Computed values

C14H14N2O4S (P-1); r2SCAN+rVV10; volume per atom 10 Å³ per atom
SnCoSc (Pnma); r²SCAN; volume per atom 19 Å³ per atom
Sn3Hf2Se10 (P-3m1); rev-vdW-DF2; volume per atom 26 Å³ per atom
Pb4Si4Ge3C5 (Imm2); vdW-DF2; volume per atom 21 Å³ per atom
Ga2GeSe4 (Cccm); r²SCAN; volume per atom 24 Å³ per atom
Pd3RhB2 (C2/m); r²SCAN; volume per atom 12 Å³ per atom
BiCaO2I (I4mm); r2SCAN+rVV10; volume per atom 21 Å³ per atom
elpasolite YNaRb2F6; r²SCAN; volume per atom 17 Å³ per atom [lab value: volume 17.59 Å³/atom (diffraction)]
Pt4Ca3Si4 (Immm); r²SCAN; volume per atom 19 Å³ per atom
Zn2Cd2Se3Te (Pm); Stillinger-Weber (force field); volume per atom 27 Å³ per atom
Ac4IrCSeI (Pm); r²SCAN; volume per atom 33 Å³ per atom
CaLiO (P4/mmm); r²SCAN; volume per atom 16 Å³ per atom
CrMg14CaO16 (Pmmm); r2SCAN+U; volume per atom 10 Å³ per atom
Ir2BaBAs (I4mm); r²SCAN; volume per atom 19 Å³ per atom
Sn2NiAuPd (P3m1); optB88-vdW; volume per atom 19 Å³ per atom
Sn2S3Te (P3m1), uniaxial strain ∥ [1-100]: -3%; rev-vdW-DF2; volume per atom 25 Å³ per atom